Simulation summary

Pb2ZrTiO6 (Pmm2) (+1.5% biaxial strain in the (010) plane) was studied in GW (G₀W₀@PBE), where its theoretical minimum direct energy gap equals 3.622 eV. Within HSE06@PBE, pyrochlore cadmium niobate is found to have a theoretical minimum direct energy gap of 4.066 eV. Within PBE0@PBE, 2H-tin(IV) sulfide (P3̄m1) (+1% biaxial strain in the (0001) plane, other dimensions held) is found to have a theoretical minimum direct energy gap of 3.029 eV. In experiments on unstrained SnS2 (CdI2 type (C6), P-3m1), the smallest direct gap is 2.88 eV (direct transition, optical absorption). InAl2As3 (P3m1) was studied in HSE06 hybrid DFT, where its theoretical minimum direct energy gap equals 1.707 eV. The (10-10) surface of cinnabar (HgS) (P3221) (8.3 Å film) was studied in DFT-LDA, where its theoretical minimum direct energy gap equals 1.222 eV. When bulk HgS (hexagonal, P3121) is measured, the band gap is 2.0 eV (300 K). Within DFT-LDA, wurtzite ZnTe (P63mc) (+2.4% uniaxial strain along [0001]) is found to have a theoretical minimum direct energy gap of 1.217 eV. When ZnTe (P63mc) is measured, the band gap is 2.3 eV (nanostructure, micro-photoluminescence of single nanowires at room temperature). HfSSe (P-3m1) was studied in HSE06@PBE, where its theoretical minimum direct energy gap equals 2.485 eV. Within GW (G₀W₀@PBE), CuAu-ordered Ga₀.₅Al₀.₅N (+0.8% biaxial strain in the (001) plane) is found to have a theoretical minimum direct energy gap of 4.268 eV. rutile germanium oxide (P4₂/mnm) was studied in HSE06 hybrid DFT, where its theoretical minimum direct energy gap equals 3.558 eV. Measurements on GeO2 (P42/mnm) find a band gap of 4.6 eV (rutile, single crystal, spectroscopic ellipsometry). MgSn₃Zn₂O₆ (Pm) (-1.5% biaxial strain in the (001) plane) was studied in PBE+D3(BJ), where its theoretical minimum direct energy gap equals 1.366 eV. Within HSE06@PBE, rock salt strontium sulphide (-0.75% biaxial strain in the (001) plane) is found to have a theoretical minimum direct energy gap of 3.948 eV. In the lab, unstrained SrS (NaCl structure, Fm-3m) shows a smallest direct gap of 4.83 eV (2 K, at X). Within DFT (PBE), cubic cadmium(II) sulfide (F4̄3m) is found to have a theoretical minimum direct energy gap of 1.040 eV. Experimentally, it has a band gap of 2.42 eV (sphalerite, 298 K). Within PBEsol0, griceite (lithium fluoride) is found to have a theoretical minimum direct energy gap of 12.11 eV. As measured, it has a band gap of 13.7 eV (single crystal, direct). In2GaAl3N6 (P31m) (+1.2% uniaxial strain along [0001]) was studied in RPBE, where its theoretical minimum direct energy gap equals 1.467 eV. Within PBE0, ordered Ga₀.₅Al₀.₅Sb (P4̄m2) (+0.75% biaxial strain in the (001) plane) is found to have a theoretical minimum direct energy gap of 1.690 eV. Within r2SCAN meta-GGA, PbZnSSe (P6̄m2) (on the lattice of SnZnSSe) is found to have a theoretical minimum direct energy gap of 1.033 eV. Ga₂AlB₃N₆ (R3) (at 3 GPa) was studied in DFT-LDA, where its theoretical minimum direct energy gap equals 1.639 eV. BN (F-43m) (-1% uniaxial strain along [110]) was studied in GW (G₀W₀@PBE), where its theoretical minimum direct energy gap equals 10.89 eV. Experimentally, BN (hexagonal (h-BN), P63/mmc) has a smallest direct gap of 6.4 eV (film, 300 K, photocurrent spectroscopy). zinc blende boron monophosphide (-0.75% uniaxial strain along [111]) was studied in DFT (PBE), where its theoretical minimum direct energy gap equals 3.341 eV. In experiments on BP (F-43m), the smallest direct gap is 4.25 eV (film, photo- and electroreflectance). sodium azide (NaN₃) (R3̄m) was studied in GW (G₀W₀@PBEsol), where its theoretical minimum direct energy gap equals 7.760 eV. Within AM05, ordered Sc₀.₅In₀.₂₅Ga₀.₂₅N (Cmmm) is found to have a theoretical minimum direct energy gap of 0.701 eV. AlBNP (P3m1) was studied in GW (G₀W₀@PBE), where its theoretical minimum direct energy gap equals 2.366 eV. A two-dimensional (2D) nanosheet of tetradymite-type Bi₂Se₂Te (3 layers) was studied in PBE+D3(BJ), where its theoretical minimum direct energy gap equals 0.630 eV. Measurements on bulk Bi2Se2Te (alloy, R-3m) find a band gap of 0.25 eV (ARPES at 10-80 K). hexagonal lanthanum(III) oxide (at 2 GPa) was studied in HSE06@PBE, where its theoretical minimum direct energy gap equals 5.795 eV. As measured, La2O3 (C-form, Ia-3) has an optical gap of 5.6 eV (film, onset of strong absorption, UV absorption edge). Within GW (G₀W₀@PBE), cubic perovskite rubidium tin triiodide is found to have a theoretical minimum direct energy gap of 0.842 eV. Within GW (G₀W₀@PBE), half-Heusler LiZnAs (F-43m) (at 8 GPa) is found to have a theoretical minimum direct energy gap of 2.072 eV. In the lab, LiZnAs (F-43m) at ambient pressure shows a band gap of 1.51 eV (300 K, optical absorption edge). Within DFT (PBEsol), ordered In₀.₅Al₀.₅P₀.₅As₀.₅ (P3m1) (+1.5% biaxial strain in the (0001) plane) is found to have a theoretical minimum direct energy gap of 1.063 eV. zinc blende beryllium selenide (at 3 GPa) was studied in GW (G₀W₀@PBE), where its theoretical minimum direct energy gap equals 6.056 eV. When BeSe (zincblende, F-43m) at ambient pressure is measured, the smallest direct gap is 5.5 eV (direct gap at zone centre). HgCd₂S₃ (P3m1) was studied in HSE06@PBE, where its theoretical minimum direct energy gap equals 1.327 eV. Within r2SCAN meta-GGA, ordered Sc₀.₇₅Al₀.₂₅N (P4/mmm) (+1.2% uniaxial strain along [110]) is found to have a theoretical minimum direct energy gap of 0.455 eV. ordered Sc₀.₅In₀.₅N (P4/mmm) was studied in HSE06 hybrid DFT, where its theoretical minimum direct energy gap equals 1.782 eV. Within HSE06@PBE, BaAl2ZrO6 (P21/m) is found to have a theoretical minimum direct energy gap of 4.402 eV.